GaSb
functional: HSEsol
computed Eg: 0.9 eV
experiment: band gap 0.7 eV (cubic, 300 K)

Sr2FeTaO6 in P21/c, (111) surface
functional: r2SCAN
surface energy γ: 1.3 J/m²

orthorhombic WIr2Al8 in Immm
functional: r2SCAN
avg. Bader vol. (W): 32.0 Å^3
avg. Bader vol. (Ir): 37.0 Å^3
avg. Bader vol. (Al): 7.5 Å^3

rhombohedral CsMoCl6 in R3m
functional: r2SCAN+U+rVV10
conduction-band density-of-states effective mass: 5.4 m_0
conduction band effective density of states Nc at 300 K: 3.1e+20 cm⁻³
gap to the next-higher conduction band in the same spin channel: 0.00 eV
ΔE from CBM to opposite-spin CBM: 0.70 eV
hole eff. mass: 8.4 m_0
density of states effective mass of holes: 9.5 m_0

hexagonal CaPt in P6_3/mmc
functional: r2SCAN
unscreened Drude plasma energy: 4.60 eV
minimum unscreened plasma energy over polarizations: 3.01 eV
lowest-energy plasmon: 8.35 eV
αs (opaque sample): 54 %
luminous transmittance of a 10 nm thick film: 62 %
hyperbolic bandwidth: 0.03 eV

rhombohedral B9C2N9 in R3m
functional: HSE06
computed minimum direct band gap: 7.04 eV
theoretical density: 3.54 g/cc
E_hull (compound itself excluded from the hull): 88 meV per atom

PdPbF6 in R-3
functional: PET-MAD-S 1.6+D3(BJ) (machine-learned potential)
lowest optical-branch frequency at the BZ center (negative for an imaginary mode): 85.14 cm⁻¹

BaZn2As2 in P-3m1, +2% biaxial strain in the (0001) plane, other dimensions held
functional: HSE06
computed Eg: 0.4 eV
experiment: unstrained BaZn2As2 (tetragonal ThCr2Si2-type (beta), I4/mmm): band gap 0.23 eV (ceramic, four-probe dc conductivity)

hexagonal Cd3Y3RhCuZn in P-62c
functional: MACE-MPA-0 (machine-learned potential)
formation enthalpy: -0.5 eV per atom

monoclinic La4CS3 in P2/c
functional: r2SCAN
CIELAB lightness L*: 50
CIELAB a*: 0.00
b* coordinate in CIELAB colour space: 0.00
C*ab: 0.00

Ca3BN3 (110) (P4/mmm) on top of AlF3 (0001) (R-3c)
functional: r2SCAN+rVV10
interface separation energy: 1.83 J/m²
shortest interfacial contact distance: 1.77 angstrom
dipole potential step across the interface: -3.16 eV

orthorhombic ScGaO3 in Pna2_1
functional: r2SCAN+rVV10
K0: 175 GPa

Y3Si5 in Fdd2
functional: r2SCAN
single-crystal elastic constant C44: 67.0 GPa
single-crystal elastic constant C55: 66.2 GPa
single-crystal elastic constant C66: 41.1 GPa

ZrSe0.75S2.25 in P2_1/m, random mixed crystal
functional: HSE06
computed SOC-corrected band gap: 1.76 eV
computed minimum direct band gap: 1.86 eV
computed bowing parameter b of the energy gap: 0.40 eV

monoclinic Ca4RhAu in C2/c
functional: r2SCAN
orbital-resolved DOS at EF for Ca 3d (eV⁻¹ per Ca atom): 0.38
orbital-resolved DOS at EF for Rh 4d (eV⁻¹ per Rh atom): 0.19
orbital-resolved DOS at EF for Au 5d (eV⁻¹ per Au atom): 0.031

BaSrZnWO6 in F-43m
functional: r2SCAN
average electronic contribution to the dielectric constant: 4.47

orthorhombic SrYAgTe3 in Cmcm
functional: r2SCAN
r²SCAN bandgap excluding SOC: 1.12 eV

GeAs4Se8 in F-43m
functional: HSE06 + spin-orbit coupling
intrinsic S at 600 K: -356 μV K⁻¹
intrinsic S at 900 K: -251 μV K⁻¹

monoclinic LiFeGe2O6 in C2/c
functional: HSE06
computed Eg: 4.0 eV

Ag2InGaTe4 in I-4, at 4 GPa
functional: HSE06
lowest optical-branch frequency at the BZ center (negative for an imaginary mode): 20.14 cm⁻¹

orthorhombic CaPd4Al(131) slab in Cmmm
functional: r2SCAN
surface energy γ: 1.3 J/m²

monoclinic HfMnAu6 in C2/m
functional: LDA
near-Fermi-level density of states (DOS, window half-width ≈ 0.2 eV): 0.421 states/eV per atom
near-EF spin polarization: -16.97 %
maximum spin magnetic moment on a single atom: 4.160 μB

trigonal ZrTi3In2N2 in P3m1
functional: r2SCAN
orbital-resolved DOS at EF for Zr 4d (eV⁻¹ per Zr atom): 0.48
orbital-resolved DOS at EF for Ti 3d (eV⁻¹ per Ti atom): 0.87
orbital-resolved DOS at EF for In 5s (eV⁻¹ per In atom): 0.012
orbital-resolved DOS at EF for In 5p (eV⁻¹ per In atom): 0.13
orbital-resolved DOS at EF for N 2p (eV⁻¹ per N atom): 0.035

monoclinic K3Ca(AsO4)2 in C2/m
functional: r2SCAN
effective density of states for holes at T = 300 K: 2e+20 cm⁻³
E(VB) − E(VB−1) in the spin channel of the valence-band maximum: 0.01 eV
magnitude of the VBM offset between spin channels: 0.03 eV

orthorhombic HfTi5Rh6 in Immm
functional: r2SCAN
remark: metallic, and in good metals electrons carry most of the heat
B/G ratio: 3.05
longitudinal wave speed cL: 5.49 km/s
vt: 2.62 km/s
mean sound speed: 2.95 km/s
Debye temperature: 355 K
minimal lattice thermal conductivity (k_min): 0.98 W/mK

orthorhombic NaHF2 in Pnnm
functional: r2SCAN
formation energy relative to the convex hull: 0.0 meV per atom
cohesion energy: 3.68 eV per atom
theoretical density: 2.37 g/cc
experiment: NaHF2 (R-3m): density 2.14 g/cm³

hexagonal Co12PdRu3 in P-6m2
functional: r2SCAN
computed Eg: 0.0 eV

melt-quenched amorphous (SnO2)0.553(Ga2O3)0.147(ZnO)0.271(In2O3)0.029
functional: r2SCAN+rVV10
remark: a learned potential made the glass
density (d): 6.163 g/cc
Young's modulus of elasticity: 121.604 GPa
mean coordination of the cations: 5.228
mean bond length ⟨d⟩: 2.018 angstrom
ΔEf: -1.786 eV per atom

orthorhombic RbLuCdSe3 in Cmcm
functional: HSE06
computed Eg: 3.0 eV

monoclinic La4SbAs2P in P2/m
functional: r2SCAN+rVV10
single-crystal elastic constant C46: 18.3 GPa

tetragonal SrPdGaGe2 in I-4m2
functional: r2SCAN
mean ε2 over 800–2500 nm (interband only, no Drude term): 28

CaMo2O4 in Fd-3m
functional: r2SCAN+U+rVV10
maximum on-site magnetic moment: 1.76 μB
μ_0M_s: 0.00 T
lowest energy among non-FM spin configurations, referenced to FM: -88 meV per magnetic atom